{"compound": "cubic KCl(110) on tetragonal KInTe2(211), fit 2", "method": "r²SCAN+rVV10", "W_sep [J m-2]": 0.294, "shortest interfacial contact distance [Å]": 2.60, "interface dipole (ID) [eV]": -0.382}
{"compound": "ordered AgAl0.5In0.5Se2", "space_group": "Pm", "system": "superlattice with 1/1 periodicity", "method": "SCAN+rVV10", "density of states within about 0.4 eV of the Fermi energy [states/eV per atom]": 0.054}
{"compound": "Li3TaO4", "space_group": "P2/c", "method": "DFT-HSE06", "computed E_gap [eV]": 6.30, "experimental value": "Li3TaO4 (alloy, Fm-3m): band gap = 4.65 eV"}
{"compound": "Ge2Si2C", "space_group": "Cm", "method": "MACE-MPA-0 (machine-learned potential)", "θD from elastic constants [K]": 408.4}
{"compound": "Au3TaSe4", "space_group": "P-43m", "method": "DFT-HSE06", "computed widest band gap in the vicinity of the Fermi level [eV]": 1.261, "computed ε(lowest unoccupied) − ε(highest occupied) [eV]": 1.261}
{"compound": "cubic BN(110) on tetragonal KrF2(101)", "method": "r²SCAN+rVV10", "W_sep [J m-2]": 2.16, "shortest interfacial contact distance [Å]": 1.33, "interface dipole (ID) [eV]": -0.0869}
{"compound": "Pd3AgAu2", "space_group": "Cmmm", "method": "DFT-r2SCAN", "enthalpy of formation [eV per atom]": -0.09}
{"compound": "β-(In0.25Ga0.75)2O3–β-(In0.125Ga0.875)2O3 heterointerface on a (001) β-(In0.125Ga0.875)2O3 substrate", "method": "a dielectric-dependent hybrid+SOC", "remark": "this method failed a lab check: barrier for holes", "VBO (β-(In0.25Ga0.75)2O3 relative to β-(In0.125Ga0.875)2O3) [eV]": 0.0532}
{"compound": "GdMnO3 (100)", "space_group": "Pnma", "method": "DFT-r2SCAN", "remark": "on (100), with the saddle 0.97 eV below the gas", "Ea(H2O(g) dissociative adsorption, this run's XC functional) [eV]": 0.00}
{"compound": "Hf6Zr3N", "space_group": "Cmc21", "method": "DFT-r2SCAN", "modulus of rigidity [GPa]": 66.9, "Young's modulus (Y) [GPa]": 169, "Poisson's ratio": 0.26, "ρ [g/cm³]": 10.8, "K [GPa]": 117, "universal anisotropic index": 0.01}
{"compound": "Ti3WCN3", "space_group": "P4/mmm", "method": "DFT-PBEsol", "remark": "without LO-TO splitting", "ω_max(Γ) [cm⁻¹]": 635}
{"compound": "Ti2NiB2", "space_group": "Cmmm", "method": "DFT-r2SCAN", "unscreened intraband plasma energy [eV]": 4.13, "smallest eigenvalue of the unscreened plasma frequency tensor [eV]": 2.63, "lowest plasmon energy ħω_pl [eV]": 20.63, "solar energy absorption of an opaque layer [%]": 46, "light transmittance τv of a 10 nm layer [%]": 22, "bandwidth of hyperbolic dispersion [eV]": 0.00}
{"compound": "Li3Ce3TiS8", "space_group": "R-3m", "method": "DFT-r2SCAN", "cerium 5d occupation number per atom": 1.8, "cerium 4f occupation number per atom": 1.2, "EF-referenced center of mass of the occupied Ce 4f partial DOS [eV]": -0.47, "titanium 3d occupation number per atom": 2.5, "EF-referenced center of mass of the occupied Ti 3d partial DOS [eV]": -3.74, "sulfur 3p occupation number per atom": 4.8}
{"compound": "V2CrFe (100)", "space_group": "Fm-3m", "system": "ISPIN = 1", "method": "DFT-PBEsol", "specific surface energy [J m-2]": 3.83}
{"compound": "LaPt2Ge2", "space_group": "I4/mmm", "method": "DFT-HSE06", "computed E_gap [eV]": 0.00, "experimental value": "LaPt2Ge2 (P21/c): band gap = 0 eV (a metal, no gap)"}
{"compound": "La2MgRh3Sn4", "space_group": "P-4m2", "system": "119Sn Mössbauer spectrum", "method": "DFT-r2SCAN", "average isomer shift relative to CaSnO3 or SnO2 [mm/s]": 1.69}
{"compound": "SrCaNiZn", "space_group": "R3m", "method": "r²SCAN+rVV10", "(Vxx − Vyy)/Vzz at the Ni site": 0.00, "magnitude of CQ(Ni) [MHz]": 8.60, "highest NQR transition frequency for Ni [MHz]": 4.30, "principal component of the electric field gradient at the zinc site [×10²¹ V/m²]": 6.43, "(Vxx − Vyy)/Vzz at the Zn site": 0.00, "magnitude of CQ(Zn) [MHz]": 19.0}
{"compound": "BaRuIrO6", "space_group": "P312", "method": "DFT-r2SCAN", "conduction-band effective mass parallel to the ab plane [m_0]": 1.5, "electron effective mass along the c axis [m_0]": 30}
{"compound": "CdSnP14", "space_group": "Pnma", "method": "DFT-r2SCAN", "band gap pressure coefficient [meV/GPa]": -52.9, "computed bandgap volume deformation potential αV [eV]": 0.98, "K [GPa]": 18.6}
{"compound": "Ti5MoRu4", "space_group": "P4/mmm", "method": "DFT-r2SCAN", "remark": "metallic, and in good metals electrons carry most of the heat", "K/G": 2.27, "longitudinal speed of sound [km/s]": 6.43, "transverse wave speed cT [km/s]": 3.39, "average acoustic velocity [km/s]": 3.79, "Debye temperature (ΘD) [K]": 461, "theoretical minimum κL [W/(m·K)]": 1.2}
{"compound": "Cu2NbGe", "space_group": "P4/mmm", "method": "DFT-r2SCAN", "magnitude of CQ(Nb) [MHz]": 31.8, "highest NQR transition frequency for Nb [MHz]": 5.30, "principal component of the electric field gradient at the germanium site [×10²¹ V/m²]": 15.0, "(Vxx − Vyy)/Vzz at the Ge site": 0.00, "magnitude of CQ(Ge) [MHz]": 71.0, "highest NQR transition frequency for Ge [MHz]": 11.8}
{"compound": "ZnS", "space_group": "Pa-3", "method": "DFT-r2SCAN", "magnetic moment per atom [μB per atom]": 0.00}
{"compound": "C6H4HgN4S2", "space_group": "C2/c", "method": "DFT-HSE06", "computed E_gap [eV]": 3.49}
{"compound": "V2S3Se", "space_group": "Pm", "method": "r²SCAN+D3(BJ)", "density of states within about 0.2 eV of the Fermi energy [states/eV per atom]": 0.195, "spin polarisation in the vicinity of the Fermi level [%]": -68.36, "maximum spin magnetic moment on a single atom [μ_B]": 0.999}
{"compound": "LaPdP", "space_group": "P63/mmc", "method": "DFT-r2SCAN", "DOS at EF [per eV per atom]": 0.16}
{"compound": "Na2U(PO4)2", "space_group": "P-3", "method": "r²SCAN+U", "avg. Bader vol. (Na) [Å³]": 9.4, "avg. Bader vol. (U) [Å³]": 17.2, "avg. Bader vol. (P) [Å³]": 2.8, "avg. Bader vol. (O) [Å³]": 17.3}
{"compound": "CuPd3O6", "space_group": "Cmmm", "method": "r²SCAN+U", "DOS at EF [per eV per atom]": 0.033}
{"compound": "Ba2Ir3CuSn4", "space_group": "P-4m2", "method": "DFT-r2SCAN", "Re(ε) at 633 nm": -3.8, "imaginary part of the relative permittivity at 633 nm": 15}
{"compound": "PrPS4", "space_group": "I41/acd", "system": "(101) surface, ending in 3 S over 2 S", "method": "DFT-r2SCAN", "specific surface energy [J m-2]": 0.31}
{"compound": "Ti2NbC3", "space_group": "Pnma", "method": "DFT-r2SCAN", "ρ [g/cm³]": 5.90, "E_compound − E_competing phases [meV/atom]": -2, "E_coh [eV per atom]": 7.34, "density of states at the Fermi energy [per eV per atom]": 0.25}
{"compound": "Li23Sr6", "space_group": "Fm-3m", "method": "DFT-r2SCAN", "absorption cross section per particle volume (C_abs/V) for a small sphere immersed in water, 400 to 700 nm [μm²/μm³]": 121, "absorption cross section per particle volume (C_abs/V) for a small sphere immersed in water, 700 to 1350 nm [μm²/μm³]": 2.1}
{"compound": "La3Mg2Au3Sn", "space_group": "Amm2", "method": "DFT-r2SCAN", "colour parameter L*": 80, "CIELAB a*": -2, "b*": 3, "colour coordinate C* (CIELAB)": 4}